According to lab measurements, USi2Rh2 (I4/mmm, Z = 2, diffraction) has a cell volume of 161 Å³. In the laboratory, CeZn11 (I41/amd, Z = 4, single crystal, 295 K, powder XRD) shows a cell volume of 782 Å³. According to lab measurements, H7C6ClO3 (Pnma, Z = 4, 213 K, diffraction) has a cell volume of 714 Å³. According to lab measurements, NaIO4 (scheelite type, I41/a, Z = 4, single crystal, X-ray diffraction) has a cell volume of 340 Å³. According to lab measurements, Cs3Sb2Br9 (P-3m1, Z = 1, diffraction) has a cell volume of 529 Å³. In the laboratory, Na3KAl4Si4O16 (nepheline, P63, Z = 2) shows a cell volume of 724 Å³. In the laboratory, Cs2NaTmCl6 (cubic elpasolite, Fm-3m, Z = 4, 300 K) shows a cell volume of 1220 Å³. According to lab measurements, Te2O5 (P21, Z = 2, diffraction) has a cell volume of 194 Å³. In the laboratory, BiH6C3S2I2N (C2/c, 120 atoms per cell, 100 K, diffraction) shows a cell volume of 2130 Å³. According to lab measurements, Yb2O2S (La2O3 type, P-3m1, 5 atoms per cell) has a cell volume of 78 Å³. In the laboratory, TiAu2 (I4/mmm, Z = 2, diffraction) shows a cell volume of 100 Å³. In the laboratory, Te (α (γSe type), P3121, 3 atoms per cell, 298 K) shows a cell volume of 102 Å³.